DFT results

r²SCAN with HSE06 band edges run on 4H-SiC, Re incorporated on the C sublattice, Wyckoff position 2a (0, 0, 0.19) (remark: further charges may be stable) finished: ε(0/-) − Ev = 2.54 eV, Ec − ε(0/-) = 0.60 eV
DFT (r2SCAN) run on ScRh5Zn4 (P4/mmm) finished: 400–700 nm absorption cross section per volume of a sphere in water in the small-particle limit = 19 μm²/μm³, 700–1350 nm absorption cross section per volume of a sphere in water in the small-particle limit = 6.7 μm²/μm³
DFT (r2SCAN) run on NaSr₂IO₆ (#14), temp. 600 K finished: third- to second-order force ratio F3/F2 in percent at classical thermal displacements = 19, percentage of the inverse lifetime of heat-carrying phonons due to four-phonon collisions = 20, percentage of lattice thermal conductivity from wave-like tunnelling = 32
DFT (r2SCAN) run on VMn3Sn2C2 (P3m1) finished: wavenumber of the lowest-lying optical phonon at the Brillouin zone centre (negative if imaginary) = 60.77 1/cm
rVV10 run on ZrMoSe₃Te (#156), +1.5% shear, axes [1-100] and [0001] (remark: without LO-TO splitting) finished: highest-frequency Γ mode without LO–TO splitting = 277 1/cm
r²SCAN+rVV10 run on ordered Ba₀.₅Sr₂.₅As₂ (#12) finished: bulk/shear modulus ratio = 1.96, longitudinal wave speed cL = 3.65 km s⁻¹, transverse elastic wave velocity vt = 2.01 km s⁻¹, Debye sound velocity vD = 2.24 km s⁻¹, Debye temperature = 208 K, minimum lattice thermal conductivity = 0.41 W/mK
r²SCAN+rVV10 run on AgSbTe2 (P4/mmm) finished: imaginary dielectric function ε2 (interband only) at 3 eV = 4.4, imaginary dielectric function ε2 (interband only) at 5 eV = 4.3
hybrid DFT (HSE06) run on Fe₃Co₂Pd(101) slab (#123), 10.4-Å-thick slab (remark: doubtful: it includes the strain energy of another functional's geometry) finished: surface energy = 2.20 J/m^2
DFT (r2SCAN) run on palmierite-type Ba₃Nb₂O₈ (#166) finished: average volume per atom = 17.4 Å³ per atom [lab value: volume 17.29 Å³/atom (diffraction)]
DFT (r2SCAN) run on Ti₈PdAuZn₂ (#139) finished: density of states within about 0.4 eV of the Fermi energy = 0.655 states/eV per atom
HSE06 + SOC run on Ba2ZrTaS6 (P21/c), electrons finished: highest power factor normalised by the relaxation time at 300 K = 1.9 ×10¹⁰ W/(m K² s), highest power factor normalised by the relaxation time at 600 K = 7.3 ×10¹⁰ W/(m K² s), highest power factor normalised by the relaxation time at 900 K = 15 ×10¹⁰ W/(m K² s)
r²SCAN, from the Fermi surface run on Fe₃Co₄Ga (#123) finished: mean plasma frequency = 5.66 eV
RPA@r²SCAN run on NiWTe (P3m1) (remark: doubtful: it includes the strain energy of another functional's geometry) finished: formation enthalpy = 0.64 eV per atom
DFT (r2SCAN) run on CoNi₆Cu₂ (#187) finished: unscreened Drude plasma frequency ħω_p = 6.38 eV, smallest principal value of unscreened ħω_p = 5.06 eV, localised surface plasmon Q factor (−ε1/ε2) for 633 nm light = 0.61, αs (opaque sample) = 28 %, fraction of daylight transmitted by a 10-nm-thick film = 20 %, hyperbolic window width = 0.00 eV
r²SCAN+rVV10 run on F-43m CdS(110) on P-4m2 InGaP2(100) [zincblende (110)] finished: work of interfacial separation = 1.50 J/m^2, smallest cross-interface atomic separation = 2.35 Å, interface dipole barrier = -0.122 eV
r²SCAN+rVV10 run on IrTeF₇ (#5) finished: density ρ = 5.63 g cm⁻³, E_compound − E_competing phases = 115 meV/atom, E_coh = 3.66 eV per atom